Computed values

| crystal | space group | case | theory | remark | result | experiment |
|---|---|---|---|---|---|---|
| TaCoTe₂ | P3m1 | for T = 300 K | r²SCAN+rVV10 | - | lattice thermal conductivity 14 W/(m K); isotopically pure lattice thermal conductivity 15 W/(m K); lattice thermal conductivity in 100 nm grains 7.3 W/(m K); lattice thermal diffusivity 8.7 mm²/s; isochoric heat capacity 1.65 MJ/(m³ K); heat capacity weighted anharmonic linewidth percent of frequency 0.73 | - |
| PbBi2Po2S2 | R-3m | at 300 K | r²SCAN+rVV10 | - | lattice thermal conductivity 1.0 W/(m K); isotopically pure lattice thermal conductivity 1.0 W/(m K); lattice thermal conductivity in 100 nm grains 0.81 W/(m K); lattice thermal diffusivity 0.77 mm²/s; isochoric heat capacity 1.31 MJ/(m³ K); heat capacity weighted anharmonic linewidth percent of frequency 7.7 | - |
| NbRhO₄ | I4₁md | for T = 300 K | r2SCAN meta-GGA | - | lattice thermal conductivity 11 W/(m K); isotopically pure lattice thermal conductivity 11 W/(m K); lattice thermal conductivity in 100 nm grains 7.0 W/(m K); lattice thermal diffusivity 4.2 mm²/s; isochoric heat capacity 2.72 MJ/(m³ K); heat capacity weighted anharmonic linewidth percent of frequency 1.7 | - |
| CuSbAs₂ | I4̄2d | for T = 300 K | r²SCAN+rVV10 | - | lattice thermal conductivity (a) 10 W/(m K); lattice thermal conductivity (b) 10 W/(m K); lattice thermal conductivity (c) 9.6 W/(m K) | - |
| ScSr₃P₃ | Pnma | for T = 600 K | r²SCAN+rVV10 | - | lattice thermal conductivity 1.2 W/(m K); isotopically pure lattice thermal conductivity 1.2 W/(m K); lattice thermal conductivity in 100 nm grains 1.0 W/(m K); lattice thermal diffusivity 0.82 mm²/s; isochoric heat capacity 1.47 MJ/(m³ K); heat capacity weighted anharmonic linewidth percent of frequency 3.5 | - |
| BiGaCo₂Nb₂ | I4̄2d | for T = 600 K | r2SCAN meta-GGA | - | lattice thermal conductivity 6.0 W/(m K); isotopically pure lattice thermal conductivity 6.0 W/(m K); lattice thermal conductivity in 100 nm grains 4.3 W/(m K); lattice thermal diffusivity 2.5 mm²/s; isochoric heat capacity 2.40 MJ/(m³ K); heat capacity weighted anharmonic linewidth percent of frequency 1.2 | - |
| ordered CdTe₀.₇₅S₀.₂₅ | Pmm2 | for T = 300 K | r²SCAN+rVV10 | - | lattice thermal conductivity (a) 3.5 W/(m K); lattice thermal conductivity (b) 2.9 W/(m K); lattice thermal conductivity (c) 2.9 W/(m K) | - |
| Mg2CdO3 | Cc | at 300 K | r2SCAN meta-GGA | - | lattice thermal conductivity 16 W/(m K); isotopically pure lattice thermal conductivity 17 W/(m K); lattice thermal conductivity in 100 nm grains 7.9 W/(m K); lattice thermal diffusivity 6.7 mm²/s; isochoric heat capacity 2.42 MJ/(m³ K); heat capacity weighted anharmonic linewidth percent of frequency 0.78 | - |
| Ta₂O₅ (tantala) | Cm | for T = 600 K | r2SCAN meta-GGA | - | lattice thermal conductivity 1.8 W/(m K); isotopically pure lattice thermal conductivity 1.8 W/(m K); lattice thermal conductivity in 100 nm grains 1.6 W/(m K); lattice thermal diffusivity 0.59 mm²/s; isochoric heat capacity 2.95 MJ/(m³ K); heat capacity weighted anharmonic linewidth percent of frequency 6.9 | - |
| Tb₃WO₉B | P6₃ | for T = 300 K | r2SCAN meta-GGA | - | lattice thermal conductivity 2.9 W/(m K); isotopically pure lattice thermal conductivity 3.0 W/(m K); lattice thermal conductivity in 100 nm grains 2.2 W/(m K); lattice thermal diffusivity 1.2 mm²/s; isochoric heat capacity 2.52 MJ/(m³ K); heat capacity weighted anharmonic linewidth percent of frequency 2.5 | - |
| γ-silicon nitride | - | for T = 600 K | r2SCAN meta-GGA | - | lattice thermal conductivity 44 W/(m K); isotopically pure lattice thermal conductivity 44 W/(m K); lattice thermal conductivity in 100 nm grains 25 W/(m K); lattice thermal diffusivity 10 mm²/s; isochoric heat capacity 4.17 MJ/(m³ K); heat capacity weighted anharmonic linewidth percent of frequency 0.77 | - |
| Fe₂O₅Te | P2₁/c | for T = 300 K | r²SCAN+U | - | lattice thermal conductivity (a) 4.6 W/(m K); lattice thermal conductivity (b) 4.5 W/(m K); lattice thermal conductivity (c) 4.2 W/(m K) | - |
| Be₂Zn₂K₂Si₃O₁₁ | Imma | for T = 600 K | r2SCAN meta-GGA | - | lattice thermal conductivity (a) 2.0 W/(m K); lattice thermal conductivity (b) 1.8 W/(m K); lattice thermal conductivity (c) 1.3 W/(m K) | - |
| Sc₃YO₆ | P2₁/m | for T = 300 K | r2SCAN meta-GGA | - | lattice thermal conductivity (a) 5.1 W/(m K); lattice thermal conductivity (b) 9.3 W/(m K); lattice thermal conductivity (c) 5.9 W/(m K) | - |
| ordered In₀.₅Al₀.₅N | Pna2₁ | for T = 600 K | r2SCAN meta-GGA | - | lattice thermal conductivity 20 W/(m K); isotopically pure lattice thermal conductivity 20 W/(m K); lattice thermal conductivity in 100 nm grains 7.7 W/(m K); lattice thermal diffusivity 6.8 mm²/s; isochoric heat capacity 2.93 MJ/(m³ K); heat capacity weighted anharmonic linewidth percent of frequency 0.98 | - |
| NaMgF3 | Pnma | at 300 K | r2SCAN meta-GGA | - | lattice thermal conductivity (a) 3.6 W/(m K); lattice thermal conductivity (b) 3.9 W/(m K); lattice thermal conductivity (c) 3.9 W/(m K) | - |
| chalcopyrite SnBeN₂ | - | for T = 300 K | r2SCAN meta-GGA | - | lattice thermal conductivity (a) 27 W/(m K); lattice thermal conductivity (b) 27 W/(m K); lattice thermal conductivity (c) 25 W/(m K) | - |
| CrHoTeO₆ | P3̄1c | for T = 600 K | r²SCAN+U | - | lattice thermal conductivity 5.8 W/(m K); isotopically pure lattice thermal conductivity 5.8 W/(m K); lattice thermal conductivity in 100 nm grains 4.3 W/(m K); lattice thermal diffusivity 1.8 mm²/s; isochoric heat capacity 3.12 MJ/(m³ K); heat capacity weighted anharmonic linewidth percent of frequency 1.7 | - |
| KGe₃As₃ | Pnma | for T = 300 K | r²SCAN+rVV10 | - | lattice thermal conductivity (a) 1.3 W/(m K); lattice thermal conductivity (b) 5.5 W/(m K); lattice thermal conductivity (c) 0.42 W/(m K) | - |
| MnMgB₂O₅ | P1̄ | for T = 600 K | r²SCAN+U | - | lattice thermal conductivity 2.9 W/(m K); isotopically pure lattice thermal conductivity 2.9 W/(m K); lattice thermal conductivity in 100 nm grains 2.5 W/(m K); lattice thermal diffusivity 0.82 mm²/s; isochoric heat capacity 3.50 MJ/(m³ K); heat capacity weighted anharmonic linewidth percent of frequency 4.6 | - |
| Ag2InAlSe4 | I-4 | at 300 K | r²SCAN+rVV10 | - | lattice thermal conductivity (a) 0.53 W/(m K); lattice thermal conductivity (b) 0.53 W/(m K); lattice thermal conductivity (c) 0.44 W/(m K) | - |
| Y₂GeO₇C | P1̄ | for T = 600 K | r2SCAN meta-GGA | - | lattice thermal conductivity (a) 2.2 W/(m K); lattice thermal conductivity (b) 1.9 W/(m K); lattice thermal conductivity (c) 1.9 W/(m K) | - |
| AsP₃ | Pm | for T = 600 K | r²SCAN+rVV10 | - | lattice thermal conductivity (a) 3.5 W/(m K); lattice thermal conductivity (b) 8.2 W/(m K); lattice thermal conductivity (c) 2.3 W/(m K) | - |
| PbAs₂O₆ | P3̄1m | for T = 600 K | r2SCAN meta-GGA | - | lattice thermal conductivity 4.1 W/(m K); isotopically pure lattice thermal conductivity 4.1 W/(m K); lattice thermal conductivity in 100 nm grains 3.5 W/(m K); lattice thermal diffusivity 1.4 mm²/s; isochoric heat capacity 2.96 MJ/(m³ K); heat capacity weighted anharmonic linewidth percent of frequency 2.9 | - |
| Cs₃VO₈C | Cm | for T = 300 K | r2SCAN meta-GGA | - | lattice thermal conductivity (b) 0.53 W/(m K) | - |
| C54 titanium digermanide | - | for T = 600 K | r2SCAN meta-GGA | metallic, and in good metals electrons carry most of the heat; by r2SCAN, their part is 52 W/(m K) at 300 K; the lattice part leaves out scattering by electrons, so may be too high | lattice thermal conductivity 4.6 W/(m K); isotopically pure lattice thermal conductivity 4.8 W/(m K); lattice thermal conductivity in 100 nm grains 3.4 W/(m K); lattice thermal diffusivity 1.8 mm²/s; isochoric heat capacity 2.57 MJ/(m³ K); heat capacity weighted anharmonic linewidth percent of frequency 2.3 | - |
| SnSe₂ (tin diselenide) | I4̄2d | for T = 300 K | r²SCAN+rVV10 | - | lattice thermal conductivity (a) 1.1 W/(m K); lattice thermal conductivity (b) 1.1 W/(m K); lattice thermal conductivity (c) 1.9 W/(m K) | SnSe2 (P-3m1): thermal conductivity 6.9 W/(m K) (single crystal, in the basal plane, 300 K, laser flash), thermal conductivity 0.9 W/(m K) (single crystal, along c, 300 K, laser flash) |
| Pr₂O₂Te (praseodymium oxytelluride) | I4/mmm | for T = 300 K | r2SCAN meta-GGA | - | lattice thermal conductivity 7.4 W/(m K); isotopically pure lattice thermal conductivity 7.5 W/(m K); lattice thermal conductivity in 100 nm grains 5.5 W/(m K); lattice thermal diffusivity 4.5 mm²/s; isochoric heat capacity 1.65 MJ/(m³ K); heat capacity weighted anharmonic linewidth percent of frequency 1.3 | - |
| ScSbSe₃ | R3m | for T = 600 K | r²SCAN+rVV10 | - | lattice thermal conductivity (a) 2.0 W/(m K); lattice thermal conductivity (b) 2.0 W/(m K); lattice thermal conductivity (c) 0.71 W/(m K) | - |
| Be2(BO3)(OH)·H2O | P1 | at 300 K | r²SCAN+rVV10 | - | lattice thermal conductivity 9.6 W/(m K); isotopically pure lattice thermal conductivity 9.7 W/(m K); lattice thermal conductivity in 100 nm grains 7.3 W/(m K); lattice thermal diffusivity 4.2 mm²/s; isochoric heat capacity 2.30 MJ/(m³ K); heat capacity weighted anharmonic linewidth percent of frequency 2.0 | - |
| BiMnO₅P | P2₁/c | for T = 300 K | r²SCAN+U | - | lattice thermal conductivity 1.7 W/(m K); isotopically pure lattice thermal conductivity 1.7 W/(m K); lattice thermal conductivity in 100 nm grains 1.4 W/(m K); lattice thermal diffusivity 0.76 mm²/s; isochoric heat capacity 2.23 MJ/(m³ K); heat capacity weighted anharmonic linewidth percent of frequency 3.8 | - |
| V₂Mg₂SrO₈ | I4₁cd | for T = 600 K | r2SCAN meta-GGA | - | lattice thermal conductivity 1.5 W/(m K); isotopically pure lattice thermal conductivity 1.5 W/(m K); lattice thermal conductivity in 100 nm grains 1.4 W/(m K); lattice thermal diffusivity 0.47 mm²/s; isochoric heat capacity 3.09 MJ/(m³ K); heat capacity weighted anharmonic linewidth percent of frequency 5.9 | - |